Computed values

r2SCAN meta-GGA run on hexagonal CuGdSi (P-6m2) finished: largest atomic moment = 7.15 μB, magnetisation = 1.50 T, size of the spin polarisation at Fermi level = 29 %, lead of parallel spins over the best other order = 39 meV per magnetic atom [measured: CuGdSi (AlB2 type, P6/mmm): saturation moment per atom = 2.3 μB]
r2SCAN meta-GGA run on tetragonal CrF4Tl (P4/mmm) finished: largest atomic moment = 2.36 μB, magnetisation = 0.00 T, lead of parallel spins over the best other order = -44 meV per magnetic atom
r2SCAN meta-GGA run on tetragonal Co5Pd (P4/mmm) finished: largest atomic moment = 2.10 μB, magnetisation = 1.66 T, size of the spin polarisation at Fermi level = 71 %, lead of parallel spins over the best other order = 15 meV per magnetic atom
r2SCAN+U+rVV10 run on monoclinic Br3MoRb (C2/c) finished: largest atomic moment = 2.94 μB, magnetisation = 0.00 T, lead of parallel spins over the best other order = -47 meV per magnetic atom
DFT (PBE) run on tetragonal CoFeSc (P4122) finished: largest atomic moment = 2.16 μB, magnetisation = 0.78 T, size of the spin polarisation at Fermi level = 52 %, lead of parallel spins over the best other order = 85 meV per magnetic atom
r2SCAN meta-GGA run on LiMnO2 (Pmmn) finished: largest atomic moment = 3.16 μB, magnetisation = 0.00 T, lead of parallel spins over the best other order = -133 meV per magnetic atom [measured: ordered moment = 3.69 μB (for Mn, at 11 K, by neutron diffraction, on a powder)]
r2SCAN+U+rVV10 run on monoclinic Ag2CuF14V2 (P21) finished: largest atomic moment = 0.72 μB, magnetisation = 0.00 T, lead of parallel spins over the best other order = -64 meV per magnetic atom
r2SCAN meta-GGA run on CaLa3Co3C3 (Imm2) finished: largest atomic moment = 1.26 μB, magnetisation = 0.00 T, size of the spin polarisation at Fermi level = 0.0 %, lead of parallel spins over the best other order = -89 meV per magnetic atom
r2SCAN meta-GGA run on tetragonal Rh8Zn (I4/mmm) finished: largest atomic moment = 0.57 μB, magnetisation = 0.37 T, size of the spin polarisation at Fermi level = 3 %, lead of parallel spins over the best other order = 8 meV per magnetic atom
r2SCAN+U run on monoclinic CrKO5V3 (Pm) finished: largest atomic moment = 2.46 μB, magnetisation = 0.00 T, lead of parallel spins over the best other order = -194 meV per magnetic atom
DFT (PBE) run on monoclinic F3Nb2O2 (C2/c) finished: largest atomic moment = 0.21 μB, magnetisation = 0.00 T, size of the spin polarisation at Fermi level = 0.0 %, lead of parallel spins over the best other order = -2 meV per magnetic atom
r2SCAN+U run on monoclinic F6FeMg (C2/c) (remark: the magnetic order is undecided) finished: largest atomic moment = 3.32 μB, magnetisation = 0.00 T, lead of parallel spins over the best other order = -1 meV per magnetic atom
r2SCAN meta-GGA run on trigonal CrO8S2Tl (P-3m1) finished: largest atomic moment = 2.38 μB, magnetisation = 0.00 T, lead of parallel spins over the best other order = -14.7 meV per magnetic atom
r2SCAN+U run on monoclinic Na4Ni2O14Sn5 (C2) finished: largest atomic moment = 1.70 μB, magnetisation = 0.00 T, lead of parallel spins over the best other order = -1 meV per magnetic atom
r2SCAN meta-GGA run on hexagonal ordered UAs0.5P0.5 (P63/mmc) finished: largest atomic moment = 2.38 μB, magnetisation = 0.00 T, size of the spin polarisation at Fermi level = 0.0 %, lead of parallel spins over the best other order = -5.3 meV per magnetic atom
r2SCAN meta-GGA run on hexagonal Co2Hf (P63/mmc) finished: largest atomic moment = 1.54 μB, magnetisation = 0.65 T, size of the spin polarisation at Fermi level = 48 %
r2SCAN meta-GGA run on cubic BNi2O4 (Fd-3m) finished: largest atomic moment = 1.34 μB, magnetisation = 0.63 T, size of the spin polarisation at Fermi level = 100 %, lead of parallel spins over the best other order = 10 meV per magnetic atom
r2SCAN meta-GGA run on Cu3Mn2O3F3 (P1) finished: largest atomic moment = 3.99 μB, magnetisation = 0.71 T, size of the spin polarisation at Fermi level = 100 %, lead of parallel spins over the best other order = 10 meV per magnetic atom
r2SCAN+U run on monoclinic copper(II) metavanadate (CuV2O6) (P21/c) finished: largest atomic moment = 0.62 μB, magnetisation = 0.00 T, lead of parallel spins over the best other order = -66 meV per magnetic atom [measured: CuV2O6 (triclinic, P-1): ordered moment = 0.72 μB (for Cu, 0 K, powder neutron diffraction with NMR extrapolation)]
r2SCAN meta-GGA run on orthorhombic CoO4Zn3 (Pmn21) finished: largest atomic moment = 2.37 μB, magnetisation = 0.00 T, size of the spin polarisation at Fermi level = 0.0 %, lead of parallel spins over the best other order = -36 meV per magnetic atom
r2SCAN+U run on NiCo3O4 (Pmn21) finished: largest atomic moment = 2.47 μB, magnetisation = 0.12 T, lead of parallel spins over the best other order = -40 meV per magnetic atom
r2SCAN meta-GGA run on hexagonal BLi2Os2 (P63/mmc) finished: largest atomic moment = 0.09 μB, magnetisation = 0.04 T, size of the spin polarisation at Fermi level = 2 %
DFT (PBE) run on orthorhombic Mn4Os2Si3Ti3 (Imm2) finished: largest atomic moment = 1.33 μB, magnetisation = 0.29 T, size of the spin polarisation at Fermi level = 84 %, lead of parallel spins over the best other order = 13 meV per magnetic atom
r2SCAN meta-GGA run on trigonal MnO6RuSc (P312) finished: largest atomic moment = 2.45 μB, magnetisation = 0.00 T, lead of parallel spins over the best other order = -34 meV per magnetic atom